- rhombohedral NaN₃: r²SCAN direction-averaged hole mass mh (harmonic mean) 2.132 mₑ
- cubic In₇Sc (space group Fm3̄m): r²SCAN bulk modulus K 52 GPa
- orthorhombic LiYC₂N₄ (space group Pbcn): r2SCAN+rVV10 net magnetization 0.00 μB/atom
- C15 Mo₂Zr, P = 5 GPa: DFT-LDA V/N 17.1 Å3/atom [experiment: Mo2Zr (Fd-3m) at ambient pressure: volume = 17.92 Å³/atom (diffraction)]